DFT results

formula  symmetry  case  functional  result  observed
BaZr(BO3)2  R-3, No. 148  -  r²SCAN, harmonic  first phonon band gap edge ratio from r2SCAN (upper/lower, 1 when there is no gap) 1.09; zero-point energy (ZPE) calculated with r2SCAN 92.2 meV atom⁻¹; lattice vibrational entropy (r2SCAN, T = 298 K) 192 J/(mol K)  -
Y5Rh2In  I4/mcm, No. 140  -  r²SCAN  energy above the convex hull 17 meV atom⁻¹; atomization energy per atom 4.91 eV atom⁻¹; N(EF) 0.84 per eV per atom; Sommerfeld constant without mass enhancement 15.92 mJ/(mol K²); D_calc 6.20 g cm⁻³  -
TiMnCu4Ga2  P4/mmm, No. 123  -  r²SCAN  energy above the convex hull 43 meV atom⁻¹; atomization energy per atom 3.84 eV atom⁻¹; N(EF) 0.35 per eV per atom; Sommerfeld constant without mass enhancement 6.56 mJ/(mol K²); D_calc 7.84 g cm⁻³  -
Ca2Pd3Ge2  Pmma, No. 51  -  r²SCAN  energy above the convex hull 73 meV atom⁻¹; atomization energy per atom 4.20 eV atom⁻¹; N(EF) 0.41 per eV per atom; Sommerfeld constant without mass enhancement 6.86 mJ/(mol K²); D_calc 6.32 g cm⁻³  -
La2YMg  I4/mmm, No. 139  -  r²SCAN  energy above the convex hull 16 meV atom⁻¹; atomization energy per atom 3.48 eV atom⁻¹; N(EF) 0.92 per eV per atom; Sommerfeld constant without mass enhancement 8.64 mJ/(mol K²); D_calc 4.81 g cm⁻³  -
Cu3NiSe4  P-43m, No. 215  -  r²SCAN  energy above the convex hull 47 meV atom⁻¹; atomization energy per atom 3.52 eV atom⁻¹; N(EF) 0.79 per eV per atom; Sommerfeld constant without mass enhancement 14.80 mJ/(mol K²); D_calc 5.89 g cm⁻³  -
Gd2Pd2O5  P4_2/m, No. 84  -  r²SCAN  vibrational entropy at 50 K 16.2 J/(mol K); vibrational entropy at 100 K 55.8 J/(mol K); vibrational entropy at 200 K 135.9 J/(mol K); vibrational entropy at 298 K 201.6 J/(mol K); vibrational entropy at 600 K 340.2 J/(mol K); vibrational entropy at 1000 K 450.0 J/(mol K)  -
C54 RuAl2  -  (001) face, 4.4 Å film  PBEsol+DMFT  Sommerfeld parameter γ 4.389 mJ/(mol K²)  -
GdNiSb2  P4/nmm, No. 129  -  PBEsol+DMFT  Sommerfeld parameter γ 6.940 mJ/(mol K²)  -
V2MoS5Te  P3m1  -  PBEsol+DMFT  Sommerfeld parameter γ 36.459 mJ/(mol K²)  -
Co7Al  Fm-3m, No. 225  +1.5% uniaxial strain along [001]  PBEsol+DMFT  Sommerfeld parameter γ 83.52 mJ/(mol K²)  -
Ta3TiN2  P3m1, No. 156  -  PBEsol+DMFT  Sommerfeld parameter γ 6.030 mJ/(mol K²)  -
Y16Mg3Pd4Al  R3m, No. 160  -  r²SCAN  energy above the convex hull 0.0 meV atom⁻¹; atomization energy per atom 4.20 eV atom⁻¹; N(EF) 0.92 per eV per atom; Sommerfeld constant without mass enhancement 52.3 mJ/(mol K²); D_calc 4.90 g cm⁻³  -
Ni2GaS4  Fd-3m  -  PBEsol+DMFT  Sommerfeld parameter γ 20.797 mJ/(mol K²)  -
Hf2FeSb  P21/m  -  r²SCAN  energy above the convex hull 107 meV atom⁻¹; atomization energy per atom 5.33 eV atom⁻¹; N(EF) 0.51 per eV per atom; Sommerfeld constant without mass enhancement 4.84 mJ/(mol K²); D_calc 11.27 g cm⁻³; formation enthalpy with spin-orbit coupling -0.347 eV atom⁻¹  -
ordered CdTe0.5Se0.5  R3m, No. 160  -  r²SCAN+rVV10  vibrational entropy at 50 K 20.2 J/(mol K); vibrational entropy at 100 K 42.6 J/(mol K); vibrational entropy at 200 K 72.8 J/(mol K); vibrational entropy at 298 K 92.0 J/(mol K); vibrational entropy at 600 K 126.2 J/(mol K); vibrational entropy at 1000 K 151.6 J/(mol K)  -
BeZnSi2As4  I-4, No. 82  -  r²SCAN, harmonic, at constant volume  r2SCAN harmonic phonon heat capacity at 298 K 171.2 J/(mol K)  -
ordered Co3Al0.5Ga0.5  P4/mmm, No. 123  -  PBEsol+DMFT  Sommerfeld parameter γ 49.88 mJ/(mol K²)  -
Hf2Pd2Cu2InGa  P-4m2, No. 115  -  r²SCAN  energy above the convex hull 56 meV atom⁻¹; atomization energy per atom 4.74 eV atom⁻¹; N(EF) 0.34 per eV per atom; Sommerfeld constant without mass enhancement 6.48 mJ/(mol K²); D_calc 11.35 g cm⁻³; formation enthalpy with spin-orbit coupling -0.494 eV atom⁻¹  -
CaIn  Pm-3m, No. 221  -  r²SCAN  vibrational entropy at 50 K 16.0 J/(mol K); vibrational entropy at 100 K 38.2 J/(mol K); vibrational entropy at 200 K 68.4 J/(mol K); vibrational entropy at 298 K 87.4 J/(mol K); vibrational entropy at 600 K 121.8 J/(mol K); vibrational entropy at 1000 K 147.0 J/(mol K)  -
Zr3Pd7Si4  C2/m, No. 12  -  r²SCAN  energy above the convex hull 45 meV atom⁻¹; atomization energy per atom 5.46 eV atom⁻¹; N(EF) 0.49 per eV per atom; Sommerfeld constant without mass enhancement 16.1 mJ/(mol K²); D_calc 8.52 g cm⁻³  -
CsIrO3  P6_3/mmc, No. 194  -  r²SCAN  energy above the convex hull 0.0 meV atom⁻¹; atomization energy per atom 4.44 eV atom⁻¹; N(EF) 0.46 per eV per atom; Sommerfeld constant without mass enhancement 5.45 mJ/(mol K²); D_calc 6.82 g cm⁻³; formation enthalpy with spin-orbit coupling -1.194 eV atom⁻¹  -
SrMoO3  Imma  -0.75% uniaxial strain along [001]  PBEsol+DMFT  Sommerfeld parameter γ 6.115 mJ/(mol K²)  SrMoO3 (Imma): Sommerfeld coefficient 7.9 mJ/(mol K²) (roughly, from the heat capacity, on single crystals)
AuSn4Sb  Cmcm, No. 63  -  r²SCAN  energy above the convex hull 118 meV atom⁻¹; atomization energy per atom 3.11 eV atom⁻¹; N(EF) 0.43 per eV per atom; Sommerfeld constant without mass enhancement 6.12 mJ/(mol K²); D_calc 8.32 g cm⁻³; formation enthalpy with spin-orbit coupling 0.059 eV atom⁻¹  -